Calculated properties

In the lab, YB2C2 (P4/mbm) shows a Sommerfeld coefficient of 3.15 mJ/(mol K²) (below 1.6 K, by heat capacity, on a textured polycrystal). Calculations on YB2C2 (space group P4/mbm, #127) with r²SCAN yield a formation energy relative to the convex hull of 0.0 meV/atom, a cohesive energy (E_coh) of 6.88 eV/atom, a DOS at the Fermi level of 0.18 per eV per atom, a Sommerfeld constant without mass enhancement of 2.15 mJ/(mol K²) and a ρ of 4.39 g cm⁻³.